1T-tantalum disulfide (P-3m1) by r2SCAN+rVV10 => bare conduction-electron plasma energy E_p 4.74 eV, lowest principal unscreened plasma frequency 1.83 eV, lowest volume plasmon energy E_p 21.71 eV, interband absorption edge 0.68 eV, plasmonic figure of merit −ε′/ε″ at 633 nm 0.12, solar absorptance of an opaque sample 55 %; vs experiment: TaS2 (P63/mmc): plasma energy = 2.98 eV (roughly, in the basal plane, from the integrated optical conductivity, on a single crystal)
LaNiZn2Ga (Imm2) by r2SCAN => bare conduction-electron plasma energy E_p 4.67 eV, lowest principal unscreened plasma frequency 3.56 eV, lowest volume plasmon energy E_p 13.11 eV, plasmonic figure of merit −ε′/ε″ at 633 nm 0.35, solar absorptance of an opaque sample 35 %, light transmittance τ_v of a 10 nm layer 30 %
Sc2Hf2Zr (R-3m) by r2SCAN => bare conduction-electron plasma energy E_p 3.04 eV, lowest principal unscreened plasma frequency 2.09 eV, lowest volume plasmon energy E_p 15.18 eV, plasmonic figure of merit −ε′/ε″ at 633 nm 0.24, solar absorptance of an opaque sample 40 %, light transmittance τ_v of a 10 nm layer 31 %
TiTa3Cr8 (R3m) by r2SCAN => bare conduction-electron plasma energy E_p 4.16 eV, lowest principal unscreened plasma frequency 3.99 eV, lowest volume plasmon energy E_p 10.33 eV, solar absorptance of an opaque sample 38 %, light transmittance τ_v of a 10 nm layer 8 %, hyperbolic bandwidth 0.00 eV
Zr4Ir3Pt (Pm) by r2SCAN => bare conduction-electron plasma energy E_p 3.42 eV, lowest principal unscreened plasma frequency 3.09 eV, lowest volume plasmon energy E_p 13.71 eV, solar absorptance of an opaque sample 45 %, light transmittance τ_v of a 10 nm layer 22 %, hyperbolic bandwidth 0.00 eV
Mg3Au2Ga2 (Cmmm) by r2SCAN => bare conduction-electron plasma energy E_p 7.82 eV, lowest principal unscreened plasma frequency 7.48 eV, lowest volume plasmon energy E_p 11.31 eV, plasmonic figure of merit −ε′/ε″ at 633 nm 1.4, solar absorptance of an opaque sample 18 %, light transmittance τ_v of a 10 nm layer 23 %
Ti2IrPdCu2Ga2 (P-4m2) by r2SCAN => bare conduction-electron plasma energy E_p 3.07 eV, lowest volume plasmon energy E_p 15.18 eV, solar absorptance of an opaque sample 49 %, light transmittance τ_v of a 10 nm layer 26 %, hyperbolic bandwidth 0.00 eV, average imaginary part of the interband relative permittivity (800–2500 nm) 21
BaSrAu3 (Cmcm) by r2SCAN => bare conduction-electron plasma energy E_p 3.46 eV, lowest principal unscreened plasma frequency 3.02 eV, lowest volume plasmon energy E_p 7.30 eV, plasmonic figure of merit −ε′/ε″ at 633 nm 0.29, solar absorptance of an opaque sample 50 %, light transmittance τ_v of a 10 nm layer 46 %
Sc4Ir2ZnGa (R-3m) by r2SCAN => bare conduction-electron plasma energy E_p 4.14 eV, lowest volume plasmon energy E_p 13.75 eV, plasmonic figure of merit −ε′/ε″ at 633 nm 0.08, solar absorptance of an opaque sample 47 %, light transmittance τ_v of a 10 nm layer 47 %, hyperbolic bandwidth 0.00 eV
In3Ga11 (Immm) by r2SCAN => bare conduction-electron plasma energy E_p 7.05 eV, lowest principal unscreened plasma frequency 5.95 eV, lowest volume plasmon energy E_p 12.90 eV, plasmonic figure of merit −ε′/ε″ at 633 nm 1.8, solar absorptance of an opaque sample 12 %, light transmittance τ_v of a 10 nm layer 9 %
Ni2RuGa3 (P4/mmm) by r2SCAN => bare conduction-electron plasma energy E_p 5.36 eV, lowest principal unscreened plasma frequency 3.84 eV, lowest volume plasmon energy E_p 19.24 eV, plasmonic figure of merit −ε′/ε″ at 633 nm 0.16, solar absorptance of an opaque sample 43 %, light transmittance τ_v of a 10 nm layer 33 %
PdRhTe3 (Cmc21) by r2SCAN => bare conduction-electron plasma energy E_p 3.44 eV, lowest principal unscreened plasma frequency 3.22 eV, lowest volume plasmon energy E_p 17.94 eV, solar absorptance of an opaque sample 46 %, light transmittance τ_v of a 10 nm layer 25 %, hyperbolic bandwidth 0.00 eV
ZrNiIn5 (P4/mmm) by r2SCAN => bare conduction-electron plasma energy E_p 4.77 eV, lowest principal unscreened plasma frequency 3.70 eV, lowest volume plasmon energy E_p 12.64 eV, solar absorptance of an opaque sample 38 %, light transmittance τ_v of a 10 nm layer 16 %, hyperbolic bandwidth 0.00 eV
Li2Sb (P-62c) by r2SCAN => bare conduction-electron plasma energy E_p 2.85 eV, lowest principal unscreened plasma frequency 0.54 eV, lowest volume plasmon energy E_p 13.29 eV, interband absorption edge 0.42 eV, solar absorptance of an opaque sample 61 %
Sc2Rh5Ir (Pbam) by r2SCAN => bare conduction-electron plasma energy E_p 4.91 eV, lowest principal unscreened plasma frequency 4.83 eV, lowest volume plasmon energy E_p 9.78 eV, plasmonic figure of merit −ε′/ε″ at 633 nm 0.99, solar absorptance of an opaque sample 29 %, light transmittance τ_v of a 10 nm layer 20 %
Bi5Se5S2 (C2/m) by r2SCAN+rVV10 => bare conduction-electron plasma energy E_p 2.80 eV, lowest principal unscreened plasma frequency 1.21 eV, lowest volume plasmon energy E_p 1.23 eV, width of the transparency window above the plasmon 0.00 eV, solar absorptance of an opaque sample 55 %, light transmittance τ_v of a 10 nm layer 20 %
WRh3Zn2 (P4/mmm) by r2SCAN => bare conduction-electron plasma energy E_p 6.06 eV, lowest principal unscreened plasma frequency 4.82 eV, lowest volume plasmon energy E_p 20.44 eV, plasmonic figure of merit −ε′/ε″ at 633 nm 0.08, solar absorptance of an opaque sample 36 %, light transmittance τ_v of a 10 nm layer 19 %
NiAuSn6 (R-3) by r2SCAN => bare conduction-electron plasma energy E_p 5.51 eV, lowest principal unscreened plasma frequency 5.40 eV, lowest volume plasmon energy E_p 13.20 eV, plasmonic figure of merit −ε′/ε″ at 633 nm 1.3, solar absorptance of an opaque sample 20 %, light transmittance τ_v of a 10 nm layer 14 %
Zr3Ti2TaN6 (C2/m) by r2SCAN => bare conduction-electron plasma energy E_p 7.61 eV, lowest principal unscreened plasma frequency 7.45 eV, lowest volume plasmon energy E_p 3.34 eV, width of the transparency window above the plasmon 0.00 eV, plasmonic figure of merit −ε′/ε″ at 633 nm 3.7, solar absorptance of an opaque sample 16 %
SrPdZn3 (Cmcm) by r2SCAN => bare conduction-electron plasma energy E_p 5.11 eV, lowest principal unscreened plasma frequency 4.39 eV, lowest volume plasmon energy E_p 10.82 eV, plasmonic figure of merit −ε′/ε″ at 633 nm 1.2, solar absorptance of an opaque sample 25 %, light transmittance τ_v of a 10 nm layer 31 %
Pd3AuGa2 (Ibam) by r2SCAN => bare conduction-electron plasma energy E_p 5.28 eV, lowest principal unscreened plasma frequency 5.14 eV, plasmonic figure of merit −ε′/ε″ at 633 nm 0.35, solar absorptance of an opaque sample 40 %, light transmittance τ_v of a 10 nm layer 26 %, hyperbolic bandwidth 0.00 eV
SrLaGa4 (P6/mmm) by r2SCAN => bare conduction-electron plasma energy E_p 2.84 eV, lowest principal unscreened plasma frequency 1.44 eV, lowest volume plasmon energy E_p 12.58 eV, solar absorptance of an opaque sample 52 %, light transmittance τ_v of a 10 nm layer 32 %, hyperbolic bandwidth 0.00 eV
Ba2Pt6SnB (R-3m) by r2SCAN => bare conduction-electron plasma energy E_p 3.18 eV, lowest principal unscreened plasma frequency 2.09 eV, lowest volume plasmon energy E_p 12.14 eV, plasmonic figure of merit −ε′/ε″ at 633 nm 0.02, solar absorptance of an opaque sample 43 %, light transmittance τ_v of a 10 nm layer 27 %
La2Co (R-3m) by r2SCAN => bare conduction-electron plasma energy E_p 4.28 eV, lowest principal unscreened plasma frequency 3.52 eV, lowest volume plasmon energy E_p 10.07 eV, solar absorptance of an opaque sample 41 %, light transmittance τ_v of a 10 nm layer 20 %, hyperbolic bandwidth 0.00 eV
Sr2ZnSi (Amm2) by r2SCAN => bare conduction-electron plasma energy E_p 1.95 eV, lowest principal unscreened plasma frequency 1.88 eV, lowest volume plasmon energy E_p 10.97 eV, solar absorptance of an opaque sample 56 %, light transmittance τ_v of a 10 nm layer 42 %, hyperbolic bandwidth 0.00 eV
Zr5Pb3O (P6_3/mcm) by r2SCAN => bare conduction-electron plasma energy E_p 2.84 eV, lowest principal unscreened plasma frequency 2.04 eV, lowest volume plasmon energy E_p 15.45 eV, solar absorptance of an opaque sample 50 %, light transmittance τ_v of a 10 nm layer 25 %, hyperbolic bandwidth 0.00 eV
Y5In2O2 (Imma) by r2SCAN => bare conduction-electron plasma energy E_p 1.91 eV, lowest principal unscreened plasma frequency 1.61 eV, lowest volume plasmon energy E_p 8.97 eV, solar absorptance of an opaque sample 52 %, light transmittance τ_v of a 10 nm layer 33 %, hyperbolic bandwidth 0.00 eV
HfZr2TiCu2 (P4mm) by r2SCAN => bare conduction-electron plasma energy E_p 3.33 eV, lowest principal unscreened plasma frequency 2.68 eV, lowest volume plasmon energy E_p 15.00 eV, solar absorptance of an opaque sample 39 %, light transmittance τ_v of a 10 nm layer 18 %, hyperbolic bandwidth 0.00 eV
BaPt4Ga4 (P4_2/nmc) by r2SCAN => bare conduction-electron plasma energy E_p 4.04 eV, lowest principal unscreened plasma frequency 3.62 eV, lowest volume plasmon energy E_p 11.99 eV, plasmonic figure of merit −ε′/ε″ at 633 nm 0.45, solar absorptance of an opaque sample 35 %, light transmittance τ_v of a 10 nm layer 28 %
Mg2Ag9Ga (P4/mmm) by r2SCAN => bare conduction-electron plasma energy E_p 7.72 eV, lowest principal unscreened plasma frequency 7.48 eV, lowest volume plasmon energy E_p 7.53 eV, plasmonic figure of merit −ε′/ε″ at 633 nm 3.6, solar absorptance of an opaque sample 15 %, light transmittance τ_v of a 10 nm layer 48 %
CuAg5 (Cm) by r2SCAN => bare conduction-electron plasma energy E_p 8.56 eV, lowest principal unscreened plasma frequency 8.45 eV, plasmonic figure of merit −ε′/ε″ at 633 nm 4.3, solar absorptance of an opaque sample 13 %, light transmittance τ_v of a 10 nm layer 51 %, hyperbolic bandwidth 0.00 eV
NiAs-type scandium monotelluride by r2SCAN+rVV10 => bare conduction-electron plasma energy E_p 3.19 eV, lowest principal unscreened plasma frequency 2.76 eV, lowest volume plasmon energy E_p 7.66 eV, solar absorptance of an opaque sample 58 %, light transmittance τ_v of a 10 nm layer 63 %, hyperbolic bandwidth 0.00 eV